First-principles data

cubic MgMoRu2 intermetallic (space group Fm-3m) by r2SCAN → Mo 4d contribution to N(EF) in states per eV per Mo atom 0.23, Ru 4d contribution to N(EF) in states per eV per Ru atom 0.14
Ta (space group Im-3m) by SCAN → theoretical electronic band gap 0.00 eV; vs measured: band gap 0 eV (a metal, no gap)